- CoZr (B2, Pm-3m, 2 atoms per cell): volume of the unit cell (lab-measured) 32.68 Å³
- HfB2 (P6/mmm, Z = 1, polycrystal, 91.4% dense, X-ray diffraction): volume of the unit cell (lab-measured) 29.44 Å³
- CeSnPt (Pnma, 12 atoms per cell): volume of the unit cell (lab-measured) 276.9 Å³
- UB2 (AlB2 type, P6/mmm, 3 atoms per cell): volume of the unit cell (lab-measured) 33.85 Å³
- LaNiPO (P4/nmm, Z = 2, 296 K, diffraction): volume of the unit cell (lab-measured) 132.6 Å³
- W5Si3 (W5Si3 type, I4/mcm, 32 atoms per cell): volume of the unit cell (lab-measured) 458 Å³
- Co2CuS4 (Fd-3m, 56 atoms per cell, diffraction): volume of the unit cell (lab-measured) 846.1 Å³
- SiC (α, 6H, P63mc, 12 atoms per cell): volume of the unit cell (lab-measured) 123.2 Å³
- C10H8CdI2N2 (Cmmm, 46 atoms per cell, 180 K, diffraction): volume of the unit cell (lab-measured) 646.1 Å³
- C5H4NO (Pc, 44 atoms per cell, 296 K, diffraction): volume of the unit cell (lab-measured) 425.3 Å³
- Zn2P3S9 (C2/m, 56 atoms per cell, diffraction): volume of the unit cell (lab-measured) 1267 Å³
- AuCd (β, cP2, Pm-3m, 2 atoms per cell): volume of the unit cell (lab-measured) 36.93 Å³
- NbPO5 (P21/c, Z = 8, diffraction): volume of the unit cell (lab-measured) 789.5 Å³
- VPO5 (P4/n, 14 atoms per cell): volume of the unit cell (lab-measured) 160.4 Å³
- C4H9O6N3 (P1, Z = 2, 293 K, diffraction): volume of the unit cell (lab-measured) 417.6 Å³
- AgH14C3S3N6ClO (P-1, Z = 2, 100 K, diffraction): volume of the unit cell (lab-measured) 646.4 Å³
- Rb2PbCl6 (K2PtCl6 type (J1_1), Fm-3m, Z = 4): volume of the unit cell (lab-measured) 1067 Å³
- BaB6 (D2_1, Pm-3m, 7 atoms per cell): volume of the unit cell (lab-measured) 77.44 Å³
- NaMgAs (P4/nmm, 6 atoms per cell, diffraction): volume of the unit cell (lab-measured) 139.1 Å³
- LiHg (Pm-3m, 2 atoms per cell, diffraction): volume of the unit cell (lab-measured) 35.51 Å³
- Mo (bcc, Im-3m, 2 atoms per cell, 298 K): volume of the unit cell (lab-measured) 31.15 Å³
- Ba3NiSb2O9 (hexagonal elpasolite, P63mc, Z = 2, X-ray diffraction): volume of the unit cell (lab-measured) 424.7 Å³
- BaAlBO3F2 (P-6, 16 atoms per cell, 296 K, diffraction): volume of the unit cell (lab-measured) 194.6 Å³
- Lu (hexagonal, P63/mmc, 2 atoms per cell): volume of the unit cell (lab-measured) 59.32 Å³